Computed values

According to r2SCAN and r2SCAN+rVV10, monoclinic C₅H₄MgN₂O₅ [P2₁] has an ε_s of 4.3.
At the GGA-PBEsol level, rhombohedral In₃GaAl₃P₇ (indium gallium aluminum phosphide) [R3m] (remark: doubtful) shows an ε_s of 12.2.
According to r2SCAN+rVV10 and HSE06, NaCeSe2 [R-3m] has an ε_s of 12.5.
At the r2SCAN+U and HSE06 level, monoclinic TaVO₄ (tantalum vanadium oxide) [P2/c] shows an ε_s of 21.8.
At the r2SCAN+U and HSE06 level, monoclinic CrSr₂SbO₆ [C2/m] shows an ε_s of 15.8.
According to r2SCAN+U and HSE06, monoclinic Sr₂Mn₃O₈ (strontium manganese oxide) [C2/m] has an ε_s of 13.2.
According to r2SCAN and r2SCAN+rVV10, monoclinic C₁₀H₈O₆Zn [C2/c] has an ε_s of 4.1.
According to r2SCAN+D3(BJ)-ATM, Ba3SiSeS3O [R3m] has an ε_s of 12.1.
At the r²SCAN level, rhombohedral RbLaO₂ (rubidium lanthanum oxide) [R3̄m] shows an ε_s of 18.7.
At the GGA-PBEsol level, tetragonal CuLa₂LiO₂Se₂ [P4̄m2] shows an ε_s of 18.5.
At the GGA-PBEsol level, Li2HgGeS2Te2 [C2] (remark: doubtful) shows an ε_s of 12.8.
At the r²SCAN level, tetragonal BaLa₂In₂O₇ (barium lanthanum indium oxide) [P4₂/mnm] shows an ε_s of 22.3.
According to r2SCAN+U and HSE06, monoclinic ZnNiGaO₄ (zinc nickel gallium oxide) [C2/c] has an ε_s of 10.1.
At the r²SCAN level, triclinic ordered Hf₀.₇₅Zr₀.₂₅O₂ [P1] shows an ε_s of 18.3.
According to r²SCAN, monoclinic SiP₂O₇ [P2₁/c] has an ε_s of 6.0.
At the r2SCANh level, tetragonal BeAg₂SiS₄ [I4̄] shows an ε_s of 8.1.
According to r2SCAN and r2SCAN+rVV10, trigonal Cr₂ZrO₈ (chromium zirconium oxide) [P3̄m1] (remark: has imaginary modes) has an ε_s of 17.1.
At the r²SCAN level, monoclinic LuYLi₂SeS₃ [Pm] shows an ε_s of 18.9.
According to r2SCAN and r2SCAN+rVV10, hexagonal Ba₄OCl₆ [P6₃mc] has an ε_s of 7.7.
At the r²SCAN level, Al2SnSe [I-42d] (+3% biaxial strain in the (110) plane, other dimensions held) (remark: doubtful) shows an ε_s of 15.3.
At the PBE0 level, monoclinic Ga₂BaSi₂O₈ [C2/c] shows an ε_s of 7.9. In the lab, Ga2BaSi2O8 (phase not stated) shows a static permittivity of 7.6 (ceramic, at microwave frequency).
At the r2SCAN+U and HSE06 level, triclinic FeZrF₆ (iron zirconium fluoride) [P1̄] shows an ε_s of 6.3.
According to GGA-PBEsol, rhombohedral ordered Ga₀.₇₅Al₀.₂₅P₀.₅As₀.₅ [R3m] ((112̄0) plane strained biaxially by +3%, remaining dimensions unchanged) (remark: doubtful) has an ε_s of 14.5.
At the GGA-PBEsol level, rhombohedral K₂RbBiF₆ (potassium rubidium bismuth fluoride) [R3] (+2% (112̄0) biaxial strain) shows an ε_s of 6.5.
According to r²SCAN, triclinic CaMg₂Al₂Se₆ (calcium magnesium aluminum selenide) [P1] has an ε_s of 7.9.
According to r²SCAN, tetragonal ordered Cd₀.₂₅Zn₀.₇₅O [P4̄m2] (remark: doubtful) has an ε_s of 10.5.
According to r²SCAN, Ca3Al2Si3O12 [Ia-3d] has an ε_s of 8.6. Measurements on Ca3Al2Si3O12 (Ia-3d) find a static permittivity of 7.6 (grossularite garnet).
According to r2SCAN and r2SCAN+rVV10, trigonal ordered Ga₀.₅Al₀.₅Se₀.₅S₀.₅ [P3m1] has an ε_s of 8.0.
According to r²SCAN, orthopyroxene MgGeO₃ has an ε_s of 7.8. Experimentally, it has a static permittivity of 6.8 (polycrystal, microwave dielectric measurement).
According to r2SCAN and r2SCAN+rVV10, BiSbS3 [C2/m] has an ε_s of 42.0.
At the r2SCAN+D4 level, monoclinic K₄H₂ClBr [P2/m] shows an ε_s of 6.1.
According to r²SCAN, monoclinic Mg₂CdSO₂ [Cm] (remark: doubtful) has an ε_s of 8.8.